First-principles data

I41/a SrWO4(112) on R-3m KLuS2(0001) | r2SCAN+rVV10 | work of separation (WoS): 0.228 J m⁻² | shortest nearest-neighbour distance across the interface: 2.74 angstrom | potential step due to the interface dipole: 1.06 eV
barium silver aluminum fluoride (BaAg2AlF8) (P-1) | r2SCAN | main component Vzz of the EFG tensor at Ag: 8.13 ×10²¹ V/m² | EFG asymmetry parameter η at the Ag site: 0.86 | main component Vzz of the EFG tensor at Ba: -12.9 ×10²¹ V/m² | EFG asymmetry parameter η at the Ba site: 0.72 | unsigned quadrupole coupling constant (QCC) of Ba: 73.5 MHz | highest zero-field quadrupole resonance frequency of the Ba nuclei: 39.8 MHz
manganese monoselenide (P4/nmm) | r2SCAN+rVV10 | manganese 3d occupation number per atom: 5.4 | manganese 3d band centre (filled states only, valence band top at zero): -2.74 eV | selenium 4p occupation number per atom: 4.9 | selenium 4p band centre (filled states only, valence band top at zero): -2.81 eV
intermetallic NiRhZn4 (C2/m) | r2SCAN | cell volume per atom: 12.9 Å³/atom
C24H26Cr (P-1) | r2SCAN+rVV10 | main component Vzz of the EFG tensor at Cr: -4.11 ×10²¹ V/m² | EFG asymmetry parameter η at the Cr site: 0.34 | unsigned quadrupole coupling constant (QCC) of Cr: 14.9 MHz | highest zero-field quadrupole resonance frequency of the Cr nuclei: 7.60 MHz
C7H15NaO7Te (P21) | r2SCAN+rVV10 | computed smallest direct band-gap energy Eg,dir: 3.83 eV | computed band gap including spin-orbit coupling: 3.59 eV
Ni3Ge4 (C2/m), (010) surface, ending in Ni3Ge4 over Ni3Ge4 | r2SCAN | γ_surf: 1.41 J m⁻²
zinc blende Si0.5Ge0.5, +3.6% strain applied along the [001] axis | HSE06 | computed lowest direct band-gap energy E_dir: 2.146 eV | energy relative to the unstrained structure: 10.64 meV per atom | applied uniaxial stress (σ > 0 for tension): 4.521 GPa
Ta2Nb5Mo (I4/mmm) | r2SCAN | real part of the dielectric function at 633 nm: -1.8 | ε2 at 633 nm: 20
Si3GeC2 (Cmc21), +1% uniaxial strain along [100], other dimensions held | PBEsol | conduction-band effective mass: 0.30 m₀
thallium barium fluoride (TlBaF5) (Pmn21) | G0W0@r2SCAN, before the exciton | computed Eg (G0W0, no excitonic correction): 5.51 eV
γ-eucryptite (LiAlSiO4), calculated at 300 K | r2SCAN | median phonon mean free path for heat conduction: 53 nm | median group velocity vg of the heat carriers: 3.6 km s⁻¹ | thermal-conductivity-weighted median phonon lifetime: 12 ps
ordered Hf0.5Ti0.5Rh2Zn (P4/mmm) | r2SCAN | R(450 nm): 51 % | R(550 nm): 39 % | R(633 nm): 54 % | R(650 nm): 55 %
Na2PbGeCl6 (R3) | HSE06 | computed band gap: 4.18 eV
intermetallic CoRu7 (Fm-3m), at the lattice parameters of CoNi7 | r2SCAN | net spin moment: 0.00 μ_B/atom
MgRh4Zn2Sn (R-3m) | r2SCAN | cell volume per atom: 14.4 Å³/atom
intermetallic Mg3Cu (Pnma) | r2SCAN | bulk modulus: 52 GPa
chromium bismuth oxide (CrBiO3) (Pm-3m) | HSE06 (remark: not the ground state; doubtful) | computed band gap: 1.17 eV; vs experiment: CrBiO3 (C2/c): band gap 2.7 eV (approximate value)
ordered PbS0.5Se0.5 (Cm), neutral Pb vacancy (site 2 of 6), 36-atom supercell | r2SCAN | computed width of the largest electronic gap close to EF: 0.864 eV | computed E_gap (HOMO-LUMO): 0.000 eV; vs experiment: undoped PbS0.5Se0.5 (alloy, Fm-3m): band gap 0.33 eV (300 K)
YInGaN3 (P21), (001) surface, 10.6 Å film | r2SCAN | γ_surf: 1.53 J m⁻²
Ba2MgO3 (C2/c) | HSE06 | computed band gap: 5.10 eV
intermetallic Co2Al3 (I4/mmm) | r2SCAN | R(450 nm): 47 % | R(550 nm): 46 % | R(633 nm): 45 % | R(650 nm): 44 %
ruthenium iridium silicide (RuIr2Si2) (P-3m1), (11-20) face, film 11.9 angstroms in thickness | r2SCAN+SOC | density of states within about 0.2 eV of the Fermi energy: 0.653 states/eV per atom
calcium platinum oxide (Ca4PtO6) (R-3c) | GW (G0W0@r2SCAN) | computed smallest direct band-gap energy Eg,dir: 4.73 eV | QP weight at the VBM: 0.77 | spectral weight of the quasiparticle peak at the CBM: 0.79 | computed band gap including spin-orbit coupling: 4.66 eV | computed direct band gap with SOC: 4.67 eV
intermetallic Pd3Au2In2 (C2/m) | r2SCAN | formation energy per atom: -0.41 eV/atom
ordered Cd0.8Hg0.2S (I-4m2) | PET-OMat-S (machine-learned potential) | lowest Γ-point phonon frequency excluding acoustic modes (imaginary reported as negative): 29.75 1/cm | κl,avg (300 K): 3.095 W/(m K) | phonon thermal conductivity κph in the plane normal to c at room temperature: 3.752 W/(m K) | mean κ_lat of the monoisotopic crystal at room temperature: 3.166 W/(m K)
sodium nickel rhodium selenide (Na2NiRh2Se6) (C2/m) | r2SCAN | unsigned quadrupole coupling constant (QCC) of Ni: 7.55 MHz | highest zero-field quadrupole resonance frequency of the Ni nuclei: 4.28 MHz | main component Vzz of the EFG tensor at Rh: 3.59 ×10²¹ V/m² | EFG asymmetry parameter η at the Rh site: 0.35
hcp nickel, (10-10) in-plane biaxial strain of -3% | MACE-MPA-0 (machine-learned potential) | lowest Γ-point phonon frequency excluding acoustic modes (imaginary reported as negative): 145.1 1/cm
intermetallic V2Rh5Pt5 (C2/m) | r2SCAN | bulk modulus: 274 GPa
NbTa3 (Immm), at 8 GPa | PBEsol | lowest Γ-point phonon frequency excluding acoustic modes (imaginary reported as negative): 107.3 1/cm
Mo2S3 (P21/m), (20-1) surface, ending in Mo over half a plane of S, S and 2 S | r2SCAN | E_vac − EF: 4.26 eV
cesium neodymium thulium selenide (Cs2NdTmSe4) (P2/m) | r2SCAN+rVV10 | conduction-band effective mass: 0.48 m₀